Calculated properties

With r2SCAN, we obtain for LaRe2Si2 [Imma] an unscreened intraband plasma energy of 2.50 eV, a minimum principal-axis bare plasma energy ħω_p,min of 1.29 eV, a lowest plasmon frequency of 16.53 eV, a solar absorptance α_s (opaque) of 49 %, a visible transmittance T_vis at a film thickness of 10 nm of 19 % and a hyperbolic bandwidth of 0.00 eV.
With PBEsol, we obtain for Hf5Pt3 [P-4m2] (uniaxial [001] strain of +3%) a frequency of the lowest Γ-point optical mode (negative values denote imaginary frequencies) of 62.26 cm-1.
Calculations on Be2ZnCd2SSe4 [P1] (ordered, space group Cm, 42% unlike pairs) with r2SCAN yield a volume of 21.9 Å3/atom.
With r2SCAN+rVV10, we obtain for tetragonal BaCu2O2(112) with a cubic TaC(100) overlayer a shortest distance across the interface of 1.92 Å and an interface dipole of -0.341 eV.
With r2SCAN, we obtain for silver tetrafluoroaurate [I4/mcm] a vibrational free energy at 50 K of 42 meV atom⁻¹, a vibrational free energy at 100 K of 38 meV atom⁻¹, a vibrational free energy at 200 K of 19 meV atom⁻¹, a vibrational free energy at 298 K of -10 meV atom⁻¹, a vibrational free energy at 600 K of -137 meV atom⁻¹ and a vibrational free energy at 1000 K of -364 meV atom⁻¹.
With SCAN+rVV10, we obtain for HgSnSe [Cmme] (ε_biax = +2% in the (001) plane) a DOS within ~0.2 eV of E_F of 0.106 states/eV per atom and a mean in-plane stress σ_∥ (positive = tensile) of 1.825 GPa.
With HSE06, we obtain for Pb3Si2B6O16 [P-1] a calculated electronic band gap of 5.29 eV.
With r2SCAN+rVV10, we obtain for C13H15Cl2NO2 [P-1] a principal component of the electric field gradient at the nitrogen site of 2.28 ×10²¹ V/m², a quadrupole asymmetry parameter for nitrogen of 0.65, a magnitude of the N quadrupole coupling constant of 1.12 MHz and a highest-frequency N NQR line of 1.03 MHz.
Calculations on Al3Pb [Pm-3m] with PET-OMAD-S (machine-learned potential) (remark: doubtful: the cell and its end members may not have kept one structure) yield an enthalpy of mixing ΔH_mix with respect to pure Fm-3m lead and Fm-3m aluminum of 278.1 meV atom⁻¹.
With r2SCAN+rVV10 with HSE06 band edges, we obtain for N at the Te position (NTe) in Sc2GeTe4 [C2/m] (on the 4i (0.12, 0, 0.46) site) a (−1/0) charge transition level above the VBM of 0.00 eV and a (−1/0) charge transition level below the CBM of 0.80 eV.
Calculations on Cs2KInSb2 [Ibam] with r2SCAN+rVV10 yield an average net Bader charge per Cs atom of 0.70 e, an average net Bader charge per K atom of 0.72 e, an average net Bader charge per In atom of 0.40 e and an average net Bader charge per Sb atom of -1.26 e.
Calculations on Hf2Rh3Ga [P-3m1] with r2SCAN yield a density of states at the Fermi energy including spin-orbit interaction of 0.80 per eV per atom.
With HSEsol+SOC, we obtain for ScTa5 [Cm] (at a pressure of 1 GPa) a calculated electronic band gap of 0.00 eV.
Calculations on the (001) surface of Rb2Gd4Cu4S9 [C2/m] (outermost layer S, subsurface Gd, from the bulk band edges) with HSE06 yield a surface ionization energy of 4.73 eV.
Calculations on Zr2GeTiO8 [I-4] (with the lattice vectors of Zr2GeSiO8) with DD-RSH-CAM yield a calculated electronic band gap of 6.39 eV.
With r2SCAN, we obtain for RbHgSbSe3 [P21/c] a non-SOC r2SCAN band gap of 1.34 eV. In experiments on it, the optical gap is 1.7 eV (roughly, at an unstated temperature, by diffuse reflectance).
With SevenNet-l3i5 (machine-learned potential), we obtain for Ni5Cu [P-6m2] (ε_biax = -1.5% in the (0001) plane) a volume of 10.7 Å3/atom.
With r2SCAN+rVV10, we obtain for TlInBrCl [R3m] an effective hole mass parallel to the ab plane of 0.59 mₑ and a m_h* along c of 0.24 mₑ.
Calculations on Mg6Sc7Ti5S24 [P-3m1] with r2SCAN (remark: the magnetic order is undecided) yield a total magnetic moment per atom of 0.12 μB per atom.
With r2SCAN+U, we obtain for SrMgV(PO4)2 [P-1] a DOS effective mass m_d* of the conduction band of 0.50 mₑ, an effective conduction band density of states (300 K) of 8.9e+18 cm^-3, a gap to the next-higher conduction band in the same spin channel of 0.74 eV, a m_h* (DOS) of 31 mₑ, a 300 K effective density of valence-band states N_V of 4.4e+21 cm^-3 and a VB1–VB2 splitting in the spin channel of the VBM of 0.00 eV.
With r2SCAN, we obtain for Mn2Co2IrPdAl2 [P-4m2] a calculated band-gap energy (incl. SOC) of 0.00 eV.
Calculations on Ti7WRu6 [R-3] with r2SCAN yield an average vacancy-set energy of 1.87 eV.
With r2SCAN, we obtain for Y6C2Se3S [C2/m] a formation enthalpy of -1.70 eV per atom.
Calculations on LaRh3Cu2 [P6/mmm] with r2SCAN yield a bulk elastic modulus of 155 GPa.
Calculations on Sc3Ga4TiO12 [P-1] with r2SCAN yield a theoretical density of 4.67 g/cm^3, a ΔE vs. competing phases of 34 meV atom⁻¹ and an E_coh per atom of 5.98 eV per atom.
Calculations on a random alloy of GeSe1.25S0.75 [I-42d] with r2SCAN+rVV10 yield a formation enthalpy of -0.33 eV per atom.
With the Bethe-Salpeter equation (on r2SCAN's bands), we obtain for CaSeO4 [I41/a] a S_1 exciton binding energy (BSE) of 1.488 eV, an energy of the lowest singlet exciton relative to the lowest triplet of 534.3 meV, an oscillator strength f of the lowest-energy bright exciton, maximized over light polarization of 0.5 per nm³, a total oscillator strength of the first bright excitonic transition of 0.34 per nm³, an energy spacing from the lowest singlet exciton (S_1) to the first nondark one of 147 meV and an energy offset ΔE of the lowest optically bright exciton from the lowest singlet state of 147 meV.
Calculations on Cu3NbTe2Se2 [Cmm2] with HSE06 yield a formation enthalpy of -0.55 eV per atom.
With r2SCAN, we obtain for PuRh3 [Pm-3m] a principal component of the electric field gradient at the rhodium site of -7.71 ×10²¹ V/m² and a quadrupole asymmetry parameter for rhodium of 0.01.
Calculations on copper metaphosphate [C2/c] with r2SCAN yield a volume of 11.3 Å3/atom.
With r2SCAN, we obtain for Zr4Os2N [Fd-3m] a shear modulus G of 97.3 GPa, a Young's modulus of 252 GPa, a Poisson ratio of 0.29, a theoretical density of 10.6 g/cm^3, a B of 204 GPa and a universal anisotropic index of 0.01.
Calculations on La2Ir12P7 [P-6] with r2SCAN yield an average net Bader charge per La atom of 1.61 e, an average net Bader charge per Ir atom of -0.30 e and an average net Bader charge per P atom of 0.06 e.